{"formula": "RhNi₂Te₄", "sg": "Imma", "xc": "r2SCAN meta-GGA", "free-carrier plasma frequency [eV]": 3.09, "√⟨v_F²⟩ [×10⁵ m/s]": 3.97, "electrical resistivity times electron MFP [×10⁻¹⁶ Ω m²]": 22.4, "lowest plasma frequency ωp [eV]": 2.97, "maximum plasma energy ħω_p [eV]": 3.30, "resistivity scaling figure of merit ρλ for the best axis [×10⁻¹⁶ Ω m²]": 19.3}
{"formula": "InCrO3", "sg": "Pnma", "xc": "r2SCAN+U+rVV10, without spin-orbit coupling, over all directions", "average electron effective mass [m_e]": 0.36}
{"formula": "La₂Li₂Ge₃", "sg": "Cmcm", "xc": "r2SCAN meta-GGA", "heat of formation [eV atom⁻¹]": -0.81}
{"formula": "gamma′-trinickel aluminide", "xc": "DFT-LDA", "near-Fermi-level density of states (DOS, window half-width ≈ 0.2 eV) [states/eV per atom]": 1.082, "avg. Fermi velocity vF [10⁵ m/s]": 2.154, "near-EF spin polarization [%]": -19.39, "highest spin moment of any atom [μ_B]": 0.170, "measured": "ordered moment = 0.075 μB (cubic Cu3Au type (L1_2), for Ni, magnetisation)"}
{"formula": "Ga₃SmK₃B₁₂S₁₂I", "sg": "P6₃22", "xc": "HSE06 hybrid DFT", "cell length a [Å]": 12.956, "length of lattice vector c [Å]": 9.337, "measured": "a = 12.921, c = 9.318 Å (293 K, diffraction)"}
{"formula": "Cu₂PdZr₂", "sg": "P4/mbm", "xc": "r2SCAN meta-GGA", "volume-specific absorption cross-section σ_abs/V of a small sphere in H₂O (400–700 nm) [μm²/μm³]": 14, "volume-specific absorption cross-section σ_abs/V of a small sphere in H₂O (700–1350 nm) [μm²/μm³]": 6.4}
{"formula": "Ti2OsPtSb2", "sg": "I-42d", "xc": "HSE06 hybrid DFT", "calculated minimum direct band gap [eV]": 1.61, "calculated SOC-corrected band gap [eV]": 1.50, "calculated smallest direct gap including spin–orbit coupling (SOC) [eV]": 1.50}
{"formula": "3R-TaSe2", "sg": "R3m", "case": "+1.5% shear strain between [1-100] and [11-20]", "xc": "rev-vdW-DF2", "softest optical mode frequency at q = 0 (negative if unstable) [cm^-1]": 134.1}
{"formula": "In₅CaS₈", "sg": "F4̄3m", "xc": "r2SCAN+rVV10", "ε1 at 633 nm": 5.2, "ε2 at 633 nm": 0.11}
{"formula": "Hg4BeSe5", "sg": "I-4", "xc": "r2SCAN + spin-orbit coupling", "remark": "The undoped crystal's own electrons and holes change the coefficient by 10 μV/K or more up to 10¹⁹ per cm³ at 300 K, up to 10¹⁹ at 600 K and up to 10²⁰ at 900 K, and the second set's often at heavier doping and lower temperature too. Those values, of which some even have their sign reversed, hang on the gap, and on giving electrons and holes the same relaxation time. r2SCAN usually makes a gap too narrow. HSE06 gives these bands a gap of 0.50 eV", "undoped a-axis Seebeck coefficient at 300 K [uV/K]": -116, "undoped a-axis Seebeck coefficient at 600 K [uV/K]": -89, "undoped a-axis Seebeck coefficient at 900 K [uV/K]": -78, "Seebeck coefficient Sc of the undoped material at 300 K [uV/K]": -119, "Seebeck coefficient Sc of the undoped material at 600 K [uV/K]": -97, "Seebeck coefficient Sc of the undoped material at 900 K [uV/K]": -88}
{"formula": "Pd₅Y₃", "sg": "Cmcm", "case": "(111) surface, Pd-terminated, with YPd beneath", "xc": "r2SCAN meta-GGA", "surface relaxation Δz of the outer Pd atoms (relative to the slab center, outward positive) [Å]": -0.06}
{"formula": "PuScNa₂O₆", "sg": "R3̄", "xc": "r2SCAN shifted to the HSE06 gap", "long-wavelength refractive index": 2.22, "ε∞": 4.92, "index of refraction n for 589 nm light": 2.37, "optical anisotropy Δn in the long-wavelength limit": 0.000, "refractive-index anisotropy at 589 nm": 0.003, "Abbe number (νd)": 9.1}
{"formula": "La4Ni3Cu", "sg": "Pmm2", "xc": "r2SCAN meta-GGA", "heat of formation [eV atom⁻¹]": -0.23}
{"formula": "Zn₄PdLa₂Si₃", "sg": "P4̄m2", "xc": "r2SCAN meta-GGA", "free-carrier plasma frequency [eV]": 3.36, "√⟨v_F²⟩ [×10⁵ m/s]": 4.71, "electrical resistivity times electron MFP [×10⁻¹⁶ Ω m²]": 22.9, "lowest plasma frequency ωp [eV]": 2.11, "maximum plasma energy ħω_p [eV]": 3.84, "resistivity scaling figure of merit ρλ for the best axis [×10⁻¹⁶ Ω m²]": 18.4}
{"formula": "Ni₇V", "sg": "Fm3̄m", "xc": "r2SCAN meta-GGA", "average net Bader charge per V atom [e]": 1.10, "average net Bader charge per Ni atom [e]": -0.16}
{"formula": "UCaBa₂O₆", "sg": "C2/m", "case": "Va_O, site 8j at 0.04 0.26 0.31", "xc": "r2SCAN with HSE06 band edges", "remark": "further charges may be stable", "unpaired-electron count n_unp at a net charge of +2": 0.00, "unpaired-electron count n_unp at a net charge of +1": 1}
{"formula": "3C-carborundum", "xc": "HSE06 hybrid DFT", "ε∞": 6.39, "real part of the refractive index": 2.53, "optical anisotropy Δn": 0.000, "below-bandgap Fresnel reflectance": 0.187, "high-frequency polarizability α∞ [Å³ per formula unit]": 3.17, "measured": "electronic permittivity = 6.52 (3C), refractive index = 2.647 (β, at 589 nm); SiC (phase not stated): size of the birefringence = 0.043 (visible)"}
{"formula": "Ta2CS2", "case": "neutral S vacancy in a sheet, 35-atom cell, from the pure elements", "xc": "r2SCAN meta-GGA", "defect formation energy [eV]": 2.33}
{"formula": "cesium bis(fluorosulfonyl)amide (CsNS₂O₄F₂)", "sg": "P2₁/c", "xc": "r2SCAN meta-GGA", "O 2p orbital occupancy per atom": 4.8, "centre of gravity of the occupied O 2p states with respect to the top of the valence band [eV]": -2.47, "F 2p orbital occupancy per atom": 5.4, "centre of gravity of the occupied F 2p states with respect to the top of the valence band [eV]": -4.67}
{"formula": "CuLa₃SiS₇", "sg": "P6₃", "case": "N_S, site 6c at 0.12 0.59 0.28", "xc": "r2SCAN with HSE06 band edges", "unpaired-electron count n_unp at a net charge of +1": 0.00, "unpaired-electron count n_unp at a net charge of 0": 1, "unpaired-electron count n_unp at a net charge of -1": 0.00}
{"formula": "LuCd4O(BO3)3", "sg": "Cm", "xc": "HSE06 hybrid DFT", "calculated E_gap [eV]": 3.71}
{"formula": "SrCu3Al2", "sg": "Cmcm", "xc": "r2SCAN meta-GGA", "450 nm reflectance [%]": 51, "550 nm reflectance [%]": 58, "633 nm reflectance [%]": 58, "650 nm reflectance [%]": 58}
{"formula": "lanthanum fluorosulfide (001) [P4/nmm] deposited on Ba₃P₂O₈(0001) [R3̄m]", "xc": "r2SCAN+rVV10 with HSE06 band edges", "valence-band edge of the film above that of the substrate [eV]": -1.24, "conduction-band edge of the film above that of the substrate [eV]": -5.94}
{"formula": "Ta2Mn3Ge", "sg": "P63/mmc", "xc": "r2SCAN meta-GGA", "elastic constant C11 [GPa]": 340, "elastic constant C12 [GPa]": 77.4, "elastic constant C13 [GPa]": 103, "elastic constant C33 [GPa]": 382, "elastic constant C44 [GPa]": 104}